DFT results

compound & symmetry & system & functional & remark & result & experiment \\
\hline
D0a Cu$_3$Ti & - & - & PBEsol & - & E$_f$ -0.1 eV atom⁻¹ & - \\
orthorhombic Li$_2$Pr$_2$Ge$_3$ & Cmcm & - & r2SCAN & - & elastic modulus c$_{11}$ 130 GPa; elastic modulus c$_{12}$ 29.4 GPa; elastic modulus c$_{13}$ 45.1 GPa; elastic modulus c$_{22}$ 148 GPa; elastic modulus c$_{23}$ 27.5 GPa; elastic modulus c$_{33}$ 108 GPa & - \\
tetragonal ScZr$_2$Cu & P4mm & - & r2SCAN & - & avg. Bader charge (Sc) 1.24 e; avg. Bader charge (Zr) 0.17 e; avg. Bader charge (Cu) -1.46 e & - \\
cubic Fe$_3$Se$_4$ (triiron tetraselenide) & Fd$\bar{3}$m & - & optPBE-vdW & not the ground state; doubtful & volume per atom 19 Å3/atom & Fe3Se4 (C2/m): volume 17.70 Å³/atom (diffraction) \\
Ba2PbUO6 & Fm-3m & holes & r2SCAN + spin-orbit coupling & The undoped crystal's own electrons and holes change the coefficient by 10 μV/K or more up to 10¹⁸ per cm³ at 900 K, and the second set's often at heavier doping and lower temperature too. Those values hang on the gap, and on giving electrons and holes the same relaxation time. r2SCAN usually makes a gap too narrow. HSE06 gives these bands a gap of 2.46 eV & (PF/τ)_max (300 K) 22 ×10¹⁰ W/(m K² s); (PF/τ)_max (600 K) 35 ×10¹⁰ W/(m K² s); (PF/τ)_max (900 K) 39 ×10¹⁰ W/(m K² s) & - \\
F$\bar{4}$3m ZnS(110) on top of C2/c Nb$_2$O$_5$(100) & - & - & r2SCAN+rVV10 with HSE06 band edges & - & valence band offset ΔE$_v$ (positive if lower in the substrate) 2.21 eV; conduction band offset ΔE$_c$ (positive if lower in the substrate) 1.51 eV & - \\
orthorhombic MgV$_2$O$_5$ & Cmcm & +2.4% uniaxial strain along [001] & r2SCAN & - & calculated band gap E$_g$ 1.2 eV & - \\
orthorhombic La$_5$Ga$_2$Sn$_2$ & Cmce & - & r2SCAN & - & DOS(E$_F$) 0.64 per eV per atom & - \\
Ba2HgSbBi & Cmc21 & Se substituting for Sb, 1 in 6 & r2SCAN & - & lattice constant a 4.987 Å; lattice constant b 18.86 Å; lattice parameter c 8.310 Å; average nearest-neighbor distance at the 2-coordinate dopant site 3.361 Å; change in average atomic volume -0.293 % & - \\
tetragonal MnAu$_4$Zn$_3$ & P4/mmm & - & r2SCAN & - & G-modulus 25.0 GPa; tensile modulus 70.4 GPa; Poisson coefficient 0.41; crystallographic density D$_x$ 13.6 g/cm³; bulk modulus of elasticity 131 GPa; elastic anisotropy (universal index) 8.1 & - \\
orthorhombic Sc$_2$Pd$_5$Ag & Pbam & - & r2SCAN & - & principal EFG component V$_{zz}$ at the Sc site -0.34 ×10²¹ V/m²; asymmetry parameter of the electric field gradient at Sc 0.29; Sc quadrupolar coupling magnitude 1.82 MHz; highest zero-field quadrupole resonance frequency of the Sc nuclei 0.386 MHz; principal EFG component V$_{zz}$ at the Ag site -6.76 ×10²¹ V/m²; asymmetry parameter of the electric field gradient at Ag 0.17 & - \\
monoclinic Rb$_3$La$_2$NpTe$_6$ & C2/m & - & r2SCAN+rVV10 & - & effective mass of electrons at an angle of 4° to the crystallographic a axis 0.50 m₀; electron effective mass along the b axis 0.67 m₀; m$_e$* (4° from c*) 0.75 m₀ & - \\
FeCoMn & Pnma & +2% uniaxial strain along [010], other dimensions held & HSE12s & - & N(E) within ~0.4 eV of E$_F$ 0.613 states/eV per atom; strain energy 3.586 meV/atom; uniaxial stress (tension positive) 5.518 GPa & - \\
tetragonal YRu$_2$Ge$_2$B & P4/mmm & - & r2SCAN & - & free-carrier plasma energy without interband screening 4.37 eV; minimum unscreened plasma energy over polarizations 3.73 eV; lowest-energy plasmon 15.61 eV; α$_s$ (opaque sample) 48 %; luminous transmittance of a 10 nm thick film 38 %; bandwidth of hyperbolic dispersion 0.00 eV & - \\
orthorhombic SnGe$_3$O$_8$ & Immm & interstitial hydrogen & HSE06 & - & (1+/0) CTL above the VBM 3.28 eV; (1+/0) CTL below the CBM 0.02 eV & - \\
orthorhombic AgZnInSe$_3$ & C222$_1$ & - & r2SCAN & - & high-frequency dielectric constant ε$_∞$ (r2SCAN) 7.70 & - \\